Simulation summary

Mn$_{3}$N$_{4}$P [P$\bar{4}$3m, cubic] by r²SCAN -> volume per atom 10.8 Å³ per atom
CaO$_{4}$Tl$_{2}$ [Cmcm, orthorhombic] by r²SCAN -> volume per atom 13.9 Å³ per atom [measured: volume 13.72 Å³/atom (diffraction)]
As$_{2}$CsLiO$_{6}$ [P1, triclinic] by r²SCAN -> volume per atom 17.6 Å³ per atom
Ba$_{11}$Cl$_{4}$Te$_{9}$ [R$\bar{3}$m, rhombohedral] by r²SCAN+rVV10 -> volume per atom 40.6 Å³ per atom